Calculated properties

Formula, Symmetry, experimental value, Theory, Result
CsNp2Cl6, "C2/m, #12", -, r²SCAN+rVV10, nearest-neighbour Np–Cl distance 2.76 Å; nearest-neighbour Cs–Cl distance 3.41 Å
CaIr12B6, "R-3m, #166", -, r2SCAN meta-GGA, interband part of Im ε(ω) at a photon energy of 0.5 eV 79; interband part of Im ε(ω) at a photon energy of 0.75 eV 42; interband part of Im ε(ω) at a photon energy of 1 eV 32; interband part of Im ε(ω) at a photon energy of 1.25 eV 27; interband part of Im ε(ω) at a photon energy of 1.5 eV 29; interband part of Im ε(ω) at a photon energy of 2 eV 27
Sc6SbAs2Se3, C2/m, -, r2SCAN meta-GGA, "optical dielectric constant (real part, 633 nm) 5.6; optical dielectric constant (imaginary part, 633 nm) 6.7"
Cs3Tl(SO4)2, P-3m1, -, r²SCAN shifted to the HSE06 gap + SOC, "E_onset (direct absorption, α = 1/μm) 5.56 eV; theoretical absorption onset energy minus bandgap 0.29 eV; E_onset (direct absorption, α = 10/μm) 5.75 eV; direct-transition absorption coefficient α(589 nm) 0.00 per μm; ideal solar cell efficiency for a 0.5 μm thick absorber with direct absorption only 0.0 %"
BaTaF7, "Pa-3, #205", -, r2SCAN meta-GGA, Ba RMS displacement per axis at 298 K 0.103 Å; Ta RMS displacement per axis at 298 K 0.084 Å; F RMS displacement per axis at 298 K 0.124 Å
Ag2CdSiS4, I-42m, "Ag2CdSiS4 (Pmn21): band gap = 2.56 eV (powder, diffuse reflectance)", GW (G0W0 from r²SCAN), theoretical band gap 2.23 eV
Sr3Au5, "Cmcm, #63", -, r2SCAN meta-GGA, volume-normalised absorption cross-section of a small spherical particle in water over 400–700 nm 27 μm²/μm³; volume-normalised absorption cross-section of a small spherical particle in water over 700–1350 nm 8.6 μm²/μm³
perovskite-type GdRh3B, -, -, r2SCAN meta-GGA, volume-normalised absorption cross-section of a small spherical particle in water over 400–700 nm 11 μm²/μm³; volume-normalised absorption cross-section of a small spherical particle in water over 700–1350 nm 3.5 μm²/μm³